DFT results

Within DFT (r2SCAN), NaAl2F7 [Imma] is found to have a shear modulus of 47.7 GPa and a modulus of elasticity in tension of 112 GPa.
Within DFT (r2SCAN), CePtSi2 [Cmcm, no. 63] is found to have a volumetric mass density of 8.52 g/cc, a formation energy ΔE_cp relative to the most competing phases of -21 meV atom⁻¹, a cohesive energy (E_coh) of 5.82 eV atom⁻¹ and a density of states at the Fermi level of 0.59 per eV per atom.
LuCrC2 [Pnma, no. 62] was studied in a learned potential, Reuss's bound at 300 K, on a structure that the potential relaxed and DFT didn't, where its Reuss bulk modulus at 300 K from a machine-learning interatomic potential equals 203.8 GPa.
NbO2(ClO2) [P21, no. 4] was studied in r2SCAN, of the electrons alone, at long wavelengths, where its refractive index anisotropy (Δn) equals 0.566 and its refractive index (RI) equals 2.036.
CsAuBrCl2 [I4/mcm, no. 140] was studied in r2SCAN+rVV10, where its mean atomic volume equals 30 Å^3/atom.
Within DFT (r2SCAN), iridium(IV) oxide (IrO2) [P-3m1, no. 164] (remark: the magnetic order is undecided) is found to have a net magnetic moment μ of 0.1 μB per atom.
LaNi2Si2 [I4/mmm, no. 139] was studied in DFT (PBE), where its heat of formation equals -0.8 eV atom⁻¹.
Within DFT (r2SCAN), BaMnP2 [P21/m, no. 11] is found to have a site magnetic moment (max.) of 3.71 μB, a spontaneous magnetization of 0.00 T, an unsigned degree of spin polarisation at E_F of 0.0 % and an E(lowest non-FM order) − E(FM) of -541 meV per magnetic atom.
Mg3Co5B2 [Pbam, no. 55] (double counting: fixed, kelvin: 600) was studied in PBEsol+DMFT at 600 K with a fixed double counting, where its magnetic-ion character at the poorer band edge in DMFT, set to 0 if gapless or if a wide band determines the gap equals 0.0 %.
thallium tetrafluoroaluminate (TlAlF4) [P4/mmm, no. 123] was studied in r2SCAN+rVV10, where its theoretical smallest direct gap equals 4.79 eV.
SnGeO4 [I-4m2] (-4.5% biaxial strain in the (100) plane, other dimensions held) was studied in DFT (PBEsol), where its nearest-neighbor distance averaged over all atoms equals 1.872 angstrom, its smallest first-neighbour distance of germanium equals 1.823 angstrom and its first-shell Ge bond distance (max.) equals 1.953 angstrom.
A neutral missing Mo atom in 2H-moly disulfide [P63/mmc, no. 194] (+2% biaxial strain in the (0001) plane, 24-atom supercell) was studied in hybrid DFT (HSE06) (remark: doubtful: the moment doesn't fit the electron count, so bands are partly filled on this k-mesh), where its theoretical ε(lowest unoccupied) − ε(highest occupied) equals 0.000 eV, its M_tot per cell equals 1.5 μB and its largest single-site spin moment (m_max) equals 0.147 μB.
Within DFT (PBEsol), hcp Sr [P63/mmc] is found to have a volumetric mass density of 2.777 g/cc, a nearest-neighbor distance averaged over all atoms of 4.195 angstrom, an a of 4.195 angstrom, a c lattice constant of 6.876 angstrom and an average Sr-site bond length (12 nearest neighbors) of 4.200 angstrom. Measurements on it find a density of 2.55 g/cm³ (hcp, 521 K, X-ray) and a = 4.32, c = 7.06 Å (β (hcp), high-temperature phase).
Within r2SCAN+rVV10, BiSiSe3 [R-3, no. 148] is found to have an energy cost of selenium loss to the elemental solid of 0.80 eV per Se atom and a weight loss as selenium in the first decomposition step of 50.0 %.
dinitrogen tetraoxide (N2O4) [P-1, no. 2] was studied in r2SCAN+rVV10, where its shear modulus equals 6 GPa and its modulus of elasticity in tension equals 15 GPa.
Within PW91, IrRhCu6 [P-6m2] is found to have a mean atomic volume of 13 Å^3/atom.
Within PBE+D3(BJ), WMoSe2Te2 [P3m1, no. 156] (under biaxial strain of +0.75% in the (0001) plane) (remark: doubtful) is found to have a static dielectric constant of 17.
Ni6HgIn5 [Pmmm, no. 47] was studied in r2SCAN+rVV10, where its majority-minus-minority spin polarisation of the current equals 0.0 %, its v_F (rms) equals 6.06 10⁵ m/s, its minimum plasma frequency over all directions equals 3.08 eV, its ρλ equals 13.4 10⁻¹⁶ Ω m², its best-axis ρλ product equals 6.7 10⁻¹⁶ Ω m² and its worst-axis ρλ product equals 27.8 10⁻¹⁶ Ω m².
ZrNb3C4 [Pmmm] was studied in PET-MAD-S 1.6 (machine-learned potential), where its wavenumber of the lowest-lying optical phonon at the Brillouin zone centre (negative if imaginary) equals 109.6 cm⁻¹.
Within RPBE, half-Heusler lithium zinc arsenide is found to have a hole effective mass (harmonic mean over directions) of 0.097 m₀.
Pd3Cu3Sn2 [P-6m2] was studied in DFT (PBEsol), where its density of states N(E) averaged over approximately E_F ± 0.2 eV equals 0.408 states/eV per atom, its Hill shear modulus equals 47.19 GPa, its Young's modulus (Voigt–Reuss–Hill average) equals 128.3 GPa, its elastic constant C11 equals 200.3 GPa, its elastic constant C12 equals 122.6 GPa and its elastic constant C13 equals 118.3 GPa.
Within PET-MAD-S 1.6+D3(BJ) (machine-learned potential), a sheet of orthorhombic SiP2 [Pbam] (1 layer) is found to have a cleavage energy E_cl of 0.3 J/m².
rock-salt barium monoselenide [Fm-3m, no. 225] was studied in DFT (PBEsol), where its Hill shear modulus equals 22.79 GPa, its Young's modulus (Voigt–Reuss–Hill average) equals 57.55 GPa, its elastic constant C11 equals 93.52 GPa, its elastic constant C12 equals 13.78 GPa and its elastic constant C44 equals 15.39 GPa.
Within DFT (r2SCAN), Cs3GaF6 [I4/m, no. 87] is found to have a heat of formation of -3.0 eV atom⁻¹.
TaMo [P4/nmm, no. 129] was studied in DFT (PBE), where its density of states N(E) averaged over approximately E_F ± 0.2 eV equals 0.599 states/eV per atom and its Fermi-surface average of v_F equals 7.126 10⁵ m/s.
Within DFT (PBEsol), C15 NpOs2 is found to have a ΔE(f → empty bands) in the Hubbard-I limit of 4.1 eV.
A neutral Hg antisite on the Cd site in CdHgTe2 [P3m1, no. 156] (36-atom supercell) was studied in DFT (r2SCAN), where its theoretical ε(lowest unoccupied) − ε(highest occupied) equals 0.123 eV.
rhombohedral Sb [R-3m] (at 0.5 GPa) was studied in PBEsol+SOC (remark: doubtful), where its density of states N(E) averaged over approximately E_F ± 0.2 eV equals 0.085 states/eV per atom.
Zr2RuC [P63/mmc, no. 194] was studied in DFT (r2SCAN), where its B_0 equals 183 GPa.
MnTiO4 [P2/c, no. 13] was studied in r2SCAN+U, where its volumetric mass density equals 4.75 g/cc and its formation energy ΔE_cp relative to the most competing phases equals 28 meV atom⁻¹.
rhombohedral potassium metaniobate (under biaxial strain of -1.5% in the (0001) plane) was studied in PET-MAD-S 1.6+D3(BJ) (machine-learned potential), where its direction-averaged lattice contribution to the thermal conductivity at 300 K equals 9.392 W/m-K, its 300 K lattice thermal conductivity (LTC) transverse to the c axis equals 9.467 W/m-K, its κ_L,c(300 K) equals 9.242 W/m-K and its direction-averaged lattice contribution to the thermal conductivity at 300 K with every element isotopically pure equals 9.455 W/m-K. Experimentally, unstrained KNbO3 (orthorhombic, Amm2) has a thermal conductivity of 4 W/(m K).
thiogallate-type cadmium aluminum selenide (ion: Mn2+) was studied in a hybrid's calculation of manganese's light (HSE06 ΔSCF on r2SCAN+U's structure, scaled to measurement), where its Mn²⁺ photoluminescence (PL) energy equals 2.15 eV.